Table 9. Ionization energy of some elements
Element	IE (eV)
gallium	6.00
cobalt	7.88
lithium	5.39
chlorine	12.97
neodymium	5.53
fluorine	17.42